First-principles data

- AlCl₃ [C2/m]: HSE06+D3 theoretical band gap 6.64 eV
- Sr₂OTe [P4/nmm], P = 2 GPa: B3LYP theoretical band gap 3.26 eV
- PbGaLaCa [Amm2]: DFT (PBEsol) theoretical band gap 0.00 eV
- TiSiGe [Amm2], ε_biax = +0.75% in the (010) plane: HISS theoretical band gap 0.00 eV
- Al₂Rh₂Y [Fmmm]: HSE06 hybrid DFT theoretical band gap 0.00 eV
- NaCdF3 [Pm-3m]: GW (G₀W₀@r²SCAN) theoretical band gap 5.98 eV
- YLuAg2Te4 [P-3m1], 1 + 1 superlattice: HSE06 hybrid DFT theoretical band gap 1.25 eV
- rock-salt HfN: TASK theoretical band gap 0.00 eV; vs experimental value: band gap 0 eV (a metal, no gap)
- ordered CuGaS₀.₅Se₁.₅ [C2]: HSEsol theoretical band gap 1.59 eV; vs experimental value: CuGaS0.5Se1.5 (alloy, I-42d): optical gap 1.67 eV (absorption)
- AgPd₃Ca₃ [Cmcm]: r2SCAN meta-GGA theoretical band gap 0.00 eV
- LaBaNO [R3m]: r2SCAN meta-GGA theoretical band gap 1.23 eV
- ZrHf₂S₂TeSe₃ [Cm]: rMS-RPBEl theoretical band gap 0.18 eV
- ZrWS₂Se₂ [P3m1], ε_biax = +0.8% in the (0001) plane: HSE06 hybrid DFT theoretical band gap 0.00 eV
- IrTlLiF₆ [C2/c]: r2SCAN meta-GGA theoretical band gap 0.54 eV
- MgHg2Se3 [Imm2]: HSE06 hybrid DFT theoretical band gap 0.97 eV
- Cu₇TlO₄ [C2/m]: vdW-DF-cx theoretical band gap 0.67 eV